At the HSE06 with spin–orbit coupling level, electrons as charge carriers in Mg2TeO5 (C2/c, no. 15) shows a highest power factor over relaxation time (300 K) of 2.7 ×10¹⁰ W/(m K² s), a highest power factor over relaxation time (600 K) of 7.4 ×10¹⁰ W/(m K² s) and a highest power factor over relaxation time (900 K) of 13 ×10¹⁰ W/(m K² s).
According to r²SCAN with HSE06 band edges, hydrogen at an interstitial site (H_i) in Mo2O4(P2O7) (Pnma, no. 62) (under the most favorable growth conditions for the defect) has a formation energy with Fermi level in mid gap of -0.10 eV.
At the DFT (r2SCAN) level, Y3LuB4 (Cm, no. 8) shows a lowest optical phonon at the zone centre (negative if imaginary) of 111.6 cm⁻¹.
According to HSE06 with spin–orbit coupling, Cu2CdGeTe2Se2 (C2, no. 5) has a undoped Seebeck coefficient (600 K) of -361 μV/K and a undoped Seebeck coefficient (900 K) of -231 μV/K.
At the r²SCAN+D4 level, BiGeTe3 (P-31m, no. 162) shows a shear modulus of 12 GPa and a Young's modulus of 30 GPa.
According to r²SCAN+U, Li4MnW3O12 (P2, no. 3) has an electron mass (along b) of 2.0 m_e, an electron mass (at 13° from [10−1]) of 2.1 m_e and an electron mass (at 14° from [101]) of 4.8 m_e.
At the hybrid DFT (HSE06) level, CuNbS2 (P63/mmc) shows a computed least direct gap of 1.37 eV and a computed band gap with spin-orbit coupling of 0.44 eV.
At the r²SCAN+rVV10 level, the LiTaO3 (10−10)/Cu (001) interface shows a spacing of 1.69 Å.
According to DFT-PBEsol, CuCd2AlS4 (I-4, no. 82) has a bulk modulus of 74 GPa.
At the DFT (LDA) level, YMnO3 (P63cm, no. 185) shows a spin moment of Mn of 2.91 μB. When YMnO3 (P63cm) is measured, the ordered moment is 3.3 μB (for Mn, 10 K, neutron powder diffraction).
According to r²SCAN+rVV10, wurtzite CuI (P63mc) has a bulk modulus of 47 GPa. Experimentally, CuI (F-43m) has a bulk modulus of 35.5 GPa.
At the DFT (r2SCAN) level, KCO2N6 (P-1, no. 2) shows a volume of 13.0 Å³/atom.